DFT results

compound, symmetry, system, experimental value, functional, remark, result
monoclinic LiSn2BrCl4, C2/m, Br vacancy (V_Br), -, DD-RSH-CAM, "By its imaginary polar vibration the perfect crystal would distort at 0 K, and these numbers are for the undistorted form", (+/−) CTL above the VBM 2.72 eV; (+/−) CTL below the CBM 1.29 eV
orthorhombic ZrTe3, Cmcm, -, -, r²SCAN+rVV10, -, position of the reflectivity dip 480 nm; minimum reflectance of the dip 34 %
tetragonal LiZnPdF6, P4_2nm, -, -, DFT-HSE06, -, computed smallest valence-to-conduction band separation at the same k-point 2.37 eV
hexagonal NbN (10-10) on a cubic SiC2N4 (100) substrate, -, -, -, r²SCAN+rVV10, -, minimum interfacial distance 1.76 Å; interfacial dipole energy -1.72 eV
orthorhombic Zn3BeO4, Pmn2_1, -, -, DFT-r2SCAN, -, Kurtz–Perry effective second-harmonic generation coefficient d_KP 2.89 pm/V; largest nonlinear optical coefficient d with fundamental and second harmonic polarised in the same direction 5.55 pm/V; Miller's rule coefficient Δ 0.128 pm/V
Ag2Cd(CO3)2, R-3, -, -, r²SCAN shifted to the HSE06 gap, -, lowest photon energy with direct absorption coefficient α_dir ≥ 1 μm⁻¹ 4.30 eV; computed excess of the optical onset over the energy gap 1.24 eV; lowest photon energy with direct absorption coefficient α_dir ≥ 10 μm⁻¹ 5.76 eV; direct-transition absorption coefficient α(589 nm) 0.00 per μm; ideal solar cell efficiency for a 0.5 μm thick absorber with direct absorption only 0.2 %
SrEr2Se4, Pnma, -, "density 6.44 g/cm³ (CaFe2O4 type, X-ray density)", r²SCAN+rVV10, -, elastic shear modulus 31.7 GPa; Young's modulus 80.8 GPa; Poisson's ratio 0.28; calculated density 6.53 g cm⁻³; bulk modulus −V(∂P/∂V) 59.6 GPa; universal anisotropy index A^U 0.17
triclinic C10H12Cl2CuN4O2, P-1, -, -, r²SCAN+rVV10, -, effective mass of holes at an angle of 3° to [1−10] 4.7 m_e
orthorhombic Si2(CN2)N2, Pba2, -, -, r²SCAN+rVV10, -, magnetization M 0.0 μB per atom
hexagonal Y5Sn3, P6_3/mcm, -, -, DFT-r2SCAN, -, "ε″ (interband, 3 eV) 11; ε″ (interband, 5 eV) 9.4"
trigonal Mo2B, P-31m, -, "Mo2B (I4/mcm): band gap 0 eV (a metal, no gap)", DFT-HSE06, -, computed E_g 0.0 eV
orthorhombic Al2O3, Pna2_1, holes, -, HSE06 + spin-orbit coupling, "The holes are so heavy that they may hop rather than move in bands, which the calculation assumes", max. power factor/τ (T = 300 K) 14 ×10¹⁰ W/(m K² s); max. power factor/τ (T = 600 K) 15 ×10¹⁰ W/(m K² s); max. power factor/τ (T = 900 K) 14 ×10¹⁰ W/(m K² s)
orthorhombic Rh2AlSi, Cmcm, -, -, DFT-r2SCAN, -, "mean ε2 over 800–2500 nm (interband only, no Drude term) 21"
tetragonal Ni2CuGa, P4/mmm, sheared by +6.75% between the [110] and [001] axes, -, OFR2, doubtful, ⟨v_F⟩ 3.767 10⁵ m/s
YAgGa, Imm2, -, -, DFT-r2SCAN, -, elastic constant C44 43.4 GPa; elastic constant C55 57.5 GPa; elastic constant C66 39.4 GPa
orthorhombic BaNiC2, Amm2, holes, -, r²SCAN + spin-orbit coupling, "The undoped crystal's own electrons and holes change the coefficient by 10 μV/K or more up to 10¹⁸ per cm³ at 300 K, up to 10²⁰ at 600 K and up to 10²⁰ at 900 K, and the second set's often at heavier doping and lower temperature too. Those values, of which some even have their sign reversed, hang on the gap, and on giving electrons and holes the same relaxation time. r2SCAN usually makes a gap too narrow. HSE06 gives these bands a gap of 0.77 eV", thermoelectric power at 600 K and a carrier density of 1e+18 cm⁻³ -59 μV/K; thermoelectric power at 600 K and a carrier density of 1e+19 cm⁻³ 122 μV/K; thermoelectric power at 600 K and a carrier density of 1e+20 cm⁻³ 280 μV/K; thermoelectric power at 600 K and a carrier density of 1e+21 cm⁻³ 137 μV/K
rhombohedral Sr2ScBiO6, R-3, -, -, DFT-HSE06, doubtful, harmonic mean of the directional hole effective masses 1.149 m_e
tetragonal La2Pd4As3Te, P-4m2, "neutral As vacancy (V_As) (5-fold site), 30-atom simulation cell", -, DFT-r2SCAN, -, DOS near E_F (about ±0.4 eV) 0.473 states/eV per atom
monoclinic K2U2O7, P2_1/c, -, -, DFT-r2SCAN, -, "frequency of the strongest IR mode 757 cm^-1; band strength A of the most intense IR absorption 2160 km/mol; combined IR intensity of all vibrational modes 9107 km/mol; ω_LO,max 876 cm^-1"
SrAg2ZnF8, P-1, -, -, DFT-r2SCAN, -, elastic shear modulus 22.4 GPa; Young's modulus 58.6 GPa; Poisson's ratio 0.31; calculated density 5.11 g cm⁻³; bulk modulus −V(∂P/∂V) 43.6 GPa; universal anisotropy index A^U 2.6
CsOsIrP2, I-4m2, -, -, DFT-r2SCAN, -, ratio of absorption cross-section to particle volume for a small sphere suspended in water at wavelengths of 400 to 700 nm 12 μm²/μm³; ratio of absorption cross-section to particle volume for a small sphere suspended in water at wavelengths of 700 to 1350 nm 4.0 μm²/μm³
monoclinic Gd2ZnO4, C2/m, -, -, DFT-r2SCAN, -, heat capacity per unit mass at constant volume and 298 K 0.325 J/g·K
antifluorite Mg2Ge, Fm-3m, -, "bulk modulus 54.6 GPa (single crystal, from measured single-crystal elastic constants)", DFT-r2SCAN, -, B_0 56 GPa
tetragonal KMnF3, I4/mcm, -, -, TASK, not the ground state, magnetization M 1.0 μB per atom